Compound, Symmetry, System, Functional, Remark, Average volume per atom [Å3/atom], expt.
B3 beryllium telluride, -, -, HSE06+D3, -, 21.3, -
tetragonal RuEuGe, P4/nmm, -, r²SCAN, -, 21.5, -
YPb2SbO6, C2/m, -, PBEsol, -, 14.2, "YPb2SbO6 (C2/c): volume = 14.33 Å³/atom (300 K, diffraction)"
monoclinic Ti₅VC₆, C2/m, -, PBEsol, -, 9.7, -
trigonal PbTlSbBr₆, P312, -, rSCAN, -, 38.7, -
Y2ZrScP2, Immm, +0.8% biaxial strain in the (001) plane, HSE06, -, 21.0, -
monoclinic RuCoRbCl₆, C2, -, r2SCAN+U+rVV10, -, 27.2, -
cubic Ru₄Ca₃Si₄, I4̄3m, -, r²SCAN, -, 18.5, -
Y2MnNpO8, C2/m, -, r²SCAN, -, 13.9, -
orthorhombic AlCuPt, Imma, pressure: 2.5 GPa, EAM (force field), doubtful: it relaxed to a cell whose proportions differ from the given one's by over 8%, 13.4, -
rhombohedral FeMnBi₃Sb₃O₁₄, R3̄m, -, r²SCAN, not the ground state, 13.0, -
Nb3VMn8, P1, -, r²SCAN, -, 14.5, -
tetragonal OsNdSi₃, I4mm, -, r²SCAN, -, 17.9, -
rhombohedral In₃Ag, R3̄m, -, r²SCAN, -, 23.6, -
monoclinic In₂TeS₄, C2/m, -, r2SCAN+D4, -, 26.3, -
monoclinic Nb₅CsO₁₃, C2/m, -, r²SCAN, -, 15.7, -